Within HSE06, KPt₅(CN)₁₁ (C2, monoclinic) is found to have a calculated least direct gap of 4.20 eV and a calculated band gap with spin-orbit coupling of 3.87 eV.
Within r2SCAN+U, LiFeSi₂O₆ (Cc, monoclinic) is found to have a calculated least direct gap of 2.82 eV.
sulvanite Cu₃VS₄ was studied in HSE06, where its calculated least direct gap equals 2.38 eV.
Within HSE06, RbKLaNbO₅ (P4/nmm, tetragonal) is found to have a calculated least direct gap of 5.18 eV and a density of 4.62 g/cm³.
Cd₃AsI₃ (Pm, monoclinic) was studied in HSE06, where its calculated least direct gap equals 1.85 eV.
Within HSE06, Cs2NiSe4 (C2/m) is found to have a calculated least direct gap of 1.88 eV.
NiAs-type MnSe was studied in PBE, where its calculated least direct gap equals 0.55 eV. Experimentally, MnSe (F-43m) has a band gap of 3.4 eV (film).
TlPF6 (Fm-3m) was studied in HSE06, where its calculated least direct gap equals 7.54 eV.
rutile (TiO₂) was studied in HSE06, where its calculated least direct gap equals 3.39 eV. When it is measured, the smallest direct gap is 3.2 eV (rutile).
the potassium palladium chloride K₂PdCl₄ (I4/mmm, tetragonal) was studied in HSE06, where its calculated least direct gap equals 3.24 eV. As measured, K2PdCl4 (P4/mmm) has an optical gap of 1.83 eV (single crystal, 8 K, optical absorption).
the lithium bismuth oxide LiBiO₃ (R3c, rhombohedral) was studied in HSE06, where its calculated least direct gap equals 2.01 eV. When LiBiO3 (Pccn) is measured, the optical gap is 1.7 eV (diffuse reflectance).
the terbium indium tantalum oxide TbInTa₂O₈ (P2, monoclinic) was studied in r2SCAN (remark: 4f levels left out), where its calculated least direct gap equals 4.24 eV.
Within HSE06, RbLa(CN₂)₂ (R3̄m, rhombohedral) is found to have a calculated least direct gap of 4.24 eV.
Within HSE06, the rubidium thallium tantalum sulfide RbTl₂TaS₄ (I4̄2m, tetragonal) is found to have a calculated least direct gap of 3.60 eV.
Within HSE06, the niobium vanadium oxide NbVO₅ (Pna2₁, orthorhombic) is found to have a calculated least direct gap of 3.48 eV and a density of 3.26 g/cm³.
Within HSE06, the chromium protactinium tungsten oxide Cr₂PaWO₈ (P2, monoclinic) is found to have a calculated least direct gap of 1.32 eV.
Within r2SCAN+U+rVV10, MnCl2 (Pnma) is found to have a calculated least direct gap of 4.03 eV.
CsVTeO₆ (Ima2, orthorhombic) was studied in HSE06, where its calculated least direct gap equals 3.59 eV and its density equals 5.28 g/cm³.
the cesium mercury zinc fluoride Cs₂HgZnF₆ (Fm3̄m, cubic) was studied in HSE06, where its calculated least direct gap equals 3.78 eV, its density equals 6.24 g/cm³ and its energy above competing phases equals 7 meV/atom.
Within HSEsol, the silver magnesium tin telluride Ag₄MgSnTe₄ (Cm, monoclinic) is found to have a calculated least direct gap of 1.20 eV and a density of 6.86 g/cm³.
the cesium mercury sulfide Cs₄HgS₂ (P3m1, trigonal) was studied in HSE06, where its calculated least direct gap equals 2.15 eV.
RbB₂F₇ (Imm2, orthorhombic) was studied in r2SCAN0, where its calculated least direct gap equals 11.30 eV, its density equals 2.36 g/cm³ and its energy above competing phases equals 26 meV/atom.
Within r2SCAN, the scandium niobium oxide ScNb₃O₆ (P6₃22, hexagonal) is found to have a calculated least direct gap of 1.36 eV.
Within PBE, HgCr2O4 (Fd-3m) is found to have a calculated least direct gap of 0.60 eV.
the lithium thallium oxide LiTlO₂ (R3̄m, rhombohedral) was studied in HSE06, where its calculated least direct gap equals 2.23 eV.
Within HSE06, SnGeF4 (P21) is found to have a calculated least direct gap of 5.29 eV.
Within HSE06, ZnWN2 (R3m) is found to have a calculated least direct gap of 2.56 eV.
Within HSE06, the tin oxide Sn₃O₄ (P2₁/c, monoclinic) is found to have a calculated least direct gap of 2.76 eV.
Within HSE06, the palladium uranium oxide PdUO₄ (I4/mmm, tetragonal) is found to have a calculated least direct gap of 1.75 eV.
ZnFeInO4 (R3m) was studied in HSE06, where its calculated least direct gap equals 3.02 eV.
Within HSE06, the silver indium fluoride AgInF₄ (I4̄m2, tetragonal) is found to have a calculated least direct gap of 3.49 eV.
SrPbBr₂F₂ (P4mm, tetragonal) was studied in HSE06, where its calculated least direct gap equals 4.37 eV.